Simulation summary

crystal & space group & case & method & remark & result & measured \\
\hline
1T-ZrSe2 & P-3m1 & - & r2SCANh & - & calculated E_g^dir 1.95 eV & smallest direct gap = 1.61 eV \\
Cs2 Pt1 Se1 Te1 & Imm2 & - & HSE06 & - & calculated E_g^dir 2.42 eV; calculated band gap including spin-orbit coupling 1.82 eV; calculated E_g^dir (with SOC) 2.34 eV & - \\
Ge3AsP2 & C2/m & - & r2SCAN+rVV10 & - & calculated E_g^dir 0.90 eV & - \\
Ni3 O8 Pa2 & C2/m & - & HSE06 & - & calculated E_g^dir 4.00 eV; calculated band gap including spin-orbit coupling 3.85 eV & - \\
Ag3 F6 Zn1 & P21/c & - & HSE06 & - & calculated E_g^dir 1.65 eV & - \\
NaAlSn4Ge & P1 & - & HSE06 & - & calculated E_g^dir 1.25 eV & - \\
Na2TlReCl8 & P2/m & - & HSE06 & - & calculated E_g^dir 0.86 eV & - \\
F10 K4 O1 Ru2 & I4/mmm & - & r2SCAN & - & calculated E_g^dir 0.81 eV & - \\
Zn4Te3S & Pmn21 & - & r2SCANh & - & calculated E_g^dir 2.42 eV; calculated band gap including spin-orbit coupling 2.22 eV; density ρ 5.38 g cm⁻³; energy relative to the most stable decomposition products 30 meV atom⁻¹ & - \\
Ba3 Se7 Th1 & Imm2 & - & PBEsol & - & calculated E_g^dir 0.78 eV & - \\
K3 La3 O8 Pt1 & R-3m & - & HSE06 & - & calculated E_g^dir 3.11 eV; calculated band gap including spin-orbit coupling 3.02 eV; calculated E_g^dir (with SOC) 3.02 eV & - \\
Se4 Sn2 Zr1 & Pbam & - & HSE06 & - & calculated E_g^dir 1.05 eV & - \\
Sr2CaS3 & Immm & - & r2SCAN+rVV10 & - & calculated E_g^dir 3.27 eV & - \\
Br6 K2 Os1 & C2/m & - & HSE06 & - & calculated E_g^dir 1.50 eV & - \\
vacancy-ordered double perovskite Cs2TeI6 & - & structure from r2SCAN with the rVV10 vdW correction & r2SCAN0 & - & calculated E_g^dir 2.82 eV & - \\
ordered Cs0.5K0.5SbO2 & C2 & - & HSE06 & - & calculated E_g^dir 3.42 eV; calculated band gap including spin-orbit coupling 3.35 eV; calculated E_g^dir (with SOC) 3.41 eV & - \\
Al1 Cu1 Hg2 Te4 & I-4 & - & HSE06 & - & calculated E_g^dir 0.96 eV; calculated band gap including spin-orbit coupling 0.70 eV & - \\
C10H10AgBF4N4S & P21212 & - & HSE06 & - & calculated E_g^dir 4.02 eV; calculated band gap including spin-orbit coupling 3.94 eV & - \\
Mn3 O10 Sr4 & I4/mmm & - & HSE06 & - & calculated E_g^dir 1.94 eV & - \\
Ni3 O8 Zn2 & C2/m & - & HSE06 & - & calculated E_g^dir 2.34 eV; calculated band gap including spin-orbit coupling 2.33 eV & - \\
Li3Pr3W2O12 garnet & - & - & HSE06 & 4f levels left out & calculated E_g^dir 4.75 eV & - \\
Cr10 O15 Sr1 & Cmce & - & HSE06 & - & calculated E_g^dir 0.89 eV & - \\
CsSr2GdSn12O16 & P3 & - & HSE06 & - & calculated E_g^dir 2.54 eV & - \\
orthorhombic SiP2 & Pbam & - & HSE06 & - & calculated E_g^dir 1.87 eV & optical gap = 1.89 eV (300 K, optical absorption) \\